Calculated properties

| Crystal | Space group | Case | Theory | Atomic volume [A^3/atom] | measured |
|---|---|---|---|---|---|
| GeSi2Te5 | P21/c | - | HSE06+D3 | 29.8 | - |
| Li2Ta3N5 | C2/m, No. 12 | - | GGA-PBEsol | 9.8 | - |
| α-silver gallium oxide | R-3m, No. 166 | - | GGA-PBEsol | 11.9 | AgGaO2 (Pna21): volume = 13.59 Å³/atom (293 K, diffraction) |
| SrIrO3 | C2/c | - | r²SCAN | 12.3 | - |
| Ra2InPaO6 | Fm-3m | - | r²SCAN | 16.5 | - |
| Ag2Cu2Sn | I4mm, No. 107 | - | MACE-MPA-0 (machine-learned potential) | 16.9 | - |
| CuRh2Al | Fm-3m | - | HSE06 | 12.9 | - |
| Sc3Au4 | I4/mmm, No. 139 | - | r²SCAN | 19.4 | - |
| BaHgPH | P4/nmm, No. 129 | - | HSE06 | 22.2 | - |
| Be3CdZn3S7 | R3m, No. 160 | - | r²SCAN | 18.1 | - |
| In3AlSb3As | Amm2, No. 38 | - | GGA-PBEsol | 31.6 | - |
| In2TeSe4 | I4/m, No. 87 | - | r2SCAN+rVV10 | 28.6 | - |
| K3SbSe3 | P213 | - | r2SCAN+rVV10 | 32.7 | volume = 33.51 Å³/atom (diffraction) |
| CaBe2Ge2-type PrNi2As2 | - | - | r²SCAN | 16.7 | - |
| In2AsAl2P5 | I-4m2, No. 119 | - | r2SCAN+SOC | 22.7 | - |
| SrGa2UBr8 | P2/m, No. 10 | - | r2SCAN+U | 37.4 | - |
| BaPdZn2Ga | Imm2, No. 44 | at 2 GPa | GGA-PBEsol | 20.2 | - |
| B4NP2As | Pmm2, No. 25 | at 1 GPa | r2SCAN+D3(BJ) | 14.3 | - |
| HfFePd6 | P4/mmm, No. 123 | -1.6% biaxial strain parallel to (001) | LDA | 14.2 | - |
| Mo3Cr4 | I4/mmm | - | r²SCAN | 14.0 | - |
| Ir5Fe | Pm, No. 6 | at 4 GPa | MACE-MPA-0 (machine-learned potential) | 13.9 | - |
| fluorite-type PtSn2 | - | -0.75% biaxial strain parallel to (111) | GGA-PBEsol | 22.3 | unstrained PtSn2 (Fm-3m): volume = 22.19 Å³/atom (diffraction) |
| YSc2In9 | P4/mmm, No. 123 | - | r²SCAN | 23.3 | - |
| O1-nickel dioxide | P-3m1, No. 164 | ε_[1-100] = +0.75%, uniaxial | PET-MAD-S 1.6+D3(BJ) (machine-learned potential) | 10.0 | - |